{"formula": "HfCoSb (F-43m, Z = 4)", "source": "measured", "unit-cell volume [Å³]": 220}
{"formula": "C15H9N2 (P-1, 52 atoms per cell, 295 K, diffraction)", "source": "measured", "unit-cell volume [Å³]": 553}
{"formula": "SbCrS3 (Pnma, Z = 4, diffraction)", "source": "measured", "unit-cell volume [Å³]": 404}
{"formula": "Mn2As (Fe2P type, P-62m, Z = 3)", "source": "measured", "unit-cell volume [Å³]": 129}
{"formula": "Mg2Ga5 (Mg2Ga5 type, tI28, I4/mmm, 28 atoms per cell)", "source": "measured", "unit-cell volume [Å³]": 529}
{"formula": "Na3P (Na3As type, P63/mmc, Z = 2)", "source": "measured", "unit-cell volume [Å³]": 189}
{"formula": "Ba2Fe2Se2OF2 (I4/mmm, 18 atoms per cell, 293 K, diffraction)", "source": "measured", "unit-cell volume [Å³]": 344}
{"formula": "Mn3O4 (I41/amd, 28 atoms per cell, diffraction)", "source": "measured", "unit-cell volume [Å³]": 313}
{"formula": "GdB4 (UB4 type, P4/mbm, Z = 4)", "source": "measured", "unit-cell volume [Å³]": 207}
{"formula": "Sr2CaWO6 (P21/c, Z = 2, 293 K, diffraction)", "source": "measured", "unit-cell volume [Å³]": 277}
{"formula": "YInCu2 (Fm-3m, 16 atoms per cell, diffraction)", "source": "measured", "unit-cell volume [Å³]": 288}
{"formula": "Mn3CoSi (P213, 20 atoms per cell)", "source": "measured", "unit-cell volume [Å³]": 245}
{"formula": "Zr2AlC (P63/mmc, 8 atoms per cell)", "source": "measured", "unit-cell volume [Å³]": 139}
{"formula": "FeP (Pnma, Z = 4, diffraction)", "source": "measured", "unit-cell volume [Å³]": 94}
{"formula": "SrNiO3 (P63/mmc, 10 atoms per cell)", "source": "measured", "unit-cell volume [Å³]": 121}
{"formula": "Ba2NdPaO6 (Fm-3m, 40 atoms per cell, X-ray powder camera)", "source": "measured", "unit-cell volume [Å³]": 691}